DFT results

Na3WH8 (I-42m) by HSE06 => highest W on-site moment magnitude within atom-centered spheres 0.28 μ_B
NiPd5B (Cm), double counting: fixed, bands: pbesol, kelvin: 600 by PBEsol+DMFT at 600 K with a fixed double counting, paramagnetic => band gap of the paramagnetic state from DMFT 0.0 eV, largest screened local moment along one axis from paramagnetic DMFT 0.67 μ_B, maximum instantaneous local moment along a single axis (DMFT) 1.07 μ_B
NiTiO3 (R32), ordered R32 structure with 75% unlike-atom pairs by HSE06 => magnetization M 0.40 μ_B/atom; vs experimental value: NiTiO3 (R-3): saturation moment per atom = 0.446 μB (in a saturating field, 1.5 K, pulsed-field magnetisation)
ThZnAsN (R-3m) by r2SCAN => lattice contribution to the thermal conductivity at 300 K, maximized over direction (Boltzmann equation, r2SCAN functional) 10.05 W/(m K)
amorphous As10Ge6Te76Se8 by r2SCAN+rVV10 (remark: a learned potential made the glass; this method failed its lab check; its conductivities tend to be low) => thermal conductivity at 600 K from Allen-Feldman theory 0.138 W/(m K)
Pd3Au12Zn (P4/mmm) by r2SCAN => unscreened Drude plasma frequency ħω_p 6.85 eV, lowest principal unscreened plasma frequency 6.73 eV, −ε′/ε″ (633 nm) 0.77, solar absorptance αs (opaque) 29 %, luminous transmittance of a 10 nm thick film 35 %, hyperbolic bandwidth 0.00 eV
Rh4Ir2Pd (R-3m) by r2SCAN => V/N 14.0 Å3/atom
ordered Ge0.5Sn0.5S0.5Se0.5 (R-3m) by r2SCAN (remark: without LO-TO splitting) => highest phonon wavenumber at q = 0 (without LO–TO splitting) 233 1/cm
MgNi4Si6 (I-42m) by r2SCAN => spectral position of the reflectivity minimum 570 nm, dip reflectivity R_dip 43 %
Zn3GaAlSe6 (R3), Li on Zn's site, in the growth that favours it most by r2SCAN with HSE06 band edges (remark: further charges may be stable) => defect formation energy at mid-gap 0.25 eV
CdCoF6 (R-3) by HSE06 => computed direct band gap 3.76 eV
TaRh5Zn4 (P4/mmm) by r2SCAN => real relative permittivity (n² − k²) at 633 nm 0.66, optical dielectric constant (imaginary part, 633 nm) 19